Experimentally, CrB2 (P6/mmm) has an ordered moment of 0.5 μB (for Cr, in a cycloidal order, by neutron scattering, on a very thin sample). According to PBEsol, AlB2-type CrB2 (P6/mmm) has a m_spin(Cr) of 0.87 μ_B.
As measured, CrN (Fm-3m) has an ordered moment of 2.4 μB (for Cr, in the orthorhombic phase below the Néel point, by neutron diffraction). According to r²SCAN+rVV10, rock-salt chromium(III) nitride has a m_spin(Cr) of 2.31 μ_B.
At the PBE level, pseudo-hollandite TlCr5Se8 shows a m_spin(Cr) of 2.71 μ_B.